First-principles data

DFT-PBEsol run on Mn4ScTi [P4/mmm] finished: cell volume per atom = 12.8 A^3/atom
a learned potential, on a structure that the potential relaxed and DFT didn't run on GeMg4Ni [Cmce] finished: volume of the MLFF-optimized structure without DFT optimization = 20.10 A^3/atom, energy of formation ΔEf from a machine-learned interatomic potential at the geometry optimized with that potential rather than DFT = -0.124 eV atom⁻¹, ML-potential decomposition energy (negative if stable, structure relaxed by the potential and not by DFT) = 116 meV atom⁻¹
r²SCAN+rVV10 run on Cmc21 WP2(021) on P42/mnm MgH2(110), fit 3 (remark: this method failed a lab check: work of separation) finished: work of separation (WoS) = 0.905 J m⁻²
r²SCAN+rVV10 run on N2Y3 [R-3m] finished: saturation magnetisation μ_0M_s = 0.022 T
r²SCAN+rVV10 run on InSbSe2Te [P3m1] finished: cell volume per atom = 28.2 A^3/atom
Boltzmann equation in PET-MAD, on a structure that the potential relaxed and DFT didn't run on Au5Na3S4 [R-3m], temperature: 300 finished: κC/(κP + κC) at 300 K (phonon BTE, ML potential) = 21.00 %, MLIP-BTE ratio of four-phonon to total scattering for heat-conducting modes at T = 300 K = 17.0 %, phonon mean free path at which the normalized cumulative κL reaches 0.5 (BTE with an MLFF, T = 300 K) = 9.1 nm, lattice thermal conductivity along the a axis at 300 K from the Boltzmann transport equation with a machine learning interatomic potential = 0.71 W/(m·K), κ_lat along the b axis at 300 K from the phonon Boltzmann equation with a machine-learned potential = 0.71 W/(m·K), phonon thermal conductivity along the c axis at 300 K from the BTE with an ML potential = 1.45 W/(m·K)
DFT-r2SCAN run on CO5Y6 [C2/m] finished: electric field gradient (EFG) Vzz at carbon nuclei = -0.07 ×10²¹ V/m², EFG asymmetry parameter η at the C site = 0.43
DFT-r2SCAN run on Sr4CuTi3O12 [Im-3m] finished: lightness (L*) = 43, a* value = 14, CIELAB b* (+ yellow, − blue) = 3, colour coordinate C* (CIELAB) = 15
DFT-r2SCAN run on BiO6RhSb [P-31c] finished: DOS(EF) = 0.50 per eV per atom
DFT-r2SCAN run on Ti4Mn3Pt [Pmmm] finished: shear modulus = 78 GPa
DFT-r2SCAN run on Fe2NbTi [P4/mmm] finished: wavelength at the reflectance minimum = 460 nm, reflectance R(λ_dip) = 51 %
r²SCAN+rVV10 run on C9H10Br2N2O3 [P-1] finished: dNN(C–Br) = 1.85 Å
DFT-r2SCAN run on PtRh [R-3m] finished: ab-plane electron-phonon resistivity at 300 K = 8.550 uOhm cm, c-axis ρe-ph at 300 K = 7.197 uOhm cm, λe-ph = 0.512, electronic mean free path ℓ at 300 K = 5.275 nm
r²SCAN+rVV10 shifted to the HSE06 gap run on AgKSe3Zr [P21/m] finished: n∞ = 2.71, ε∞ = 7.37, refractive index at 589 nm = 3.24, birefringence in the long-wavelength limit = 0.288, birefringence Δn at 589 nm = 0.680, photon energy at which the direct absorption coefficient reaches 1 μm⁻¹ = 1.63 eV
DFT-r2SCAN run on AgAu3Sn2 [Cmcm] finished: DOS(EF) = 0.34 per eV per atom
DFT-r2SCAN run on F5SrW [C2/c], substitutional niobium impurity at the tungsten site (Nb_W), site fraction 1/4 (remark: doubtful: the cells may be in different spin or electronic states, so their differences needn't come from the stated change) finished: calculated largest energy gap near the Fermi level = 0.206 eV
HSE06+D3(BJ) run on GaAlO3 [R3m] finished: calculated VBM–CBM gap = 3.61 eV; vs measured: GaAlO3 (alloy, R-3c): band gap 6.45 eV (film, XPS energy-loss onset)
r²SCAN+rVV10 shifted to the HSE06 gap run on C12F10N2 [C2/c] finished: index of refraction at 589 nm along a principal axis tilted 47° from a = 1.43, refractive index nb at 589 nm = 1.90, principal index of refraction at λ = 589 nm with vibration direction 40° from c = 2.67
DFT-r2SCAN run on Ga3InLa3 [C2/m] finished: La 5d partial density of states at the Fermi level per eV per La atom = 0.79, La 4f partial density of states at the Fermi level per eV per La atom = 0.065, In 5s partial density of states at the Fermi level per eV per In atom = 0.018, In 5p partial density of states at the Fermi level per eV per In atom = 0.17, Ga 4s partial density of states at the Fermi level per eV per Ga atom = 0.017, Ga 4p partial density of states at the Fermi level per eV per Ga atom = 0.27
DFT-r2SCAN run on monoclinic HfO2 [P21/c], C on O's site next to a vacancy of O (remark: C_O–v_O(+8) may not be converged; the host may rearrange around C_O(+6); C_O(+6) may not be converged) finished: complex binding energy (energy released on pairing) for (C_O–v_O)⁺⁸ from C_O⁺⁶ + v_O⁺² = -2.30 eV
DFT-r2SCAN run on Co2FeTi [Fm-3m] finished: cell volume per atom = 12.3 A^3/atom
DFT-r2SCAN run on InGaAlBSb4 [I-4] finished: cell volume per atom = 27.3 A^3/atom
DFT-r2SCAN run on Ta3Os [Pm-3n], (221) surface finished: work function Φ = 3.94 eV
DFT-r2SCAN run on FeAl [Imma] finished: mean atoms-in-molecules (AIM) basin volume for Fe = 16.7 Å³, mean atoms-in-molecules (AIM) basin volume for Al = 8.8 Å³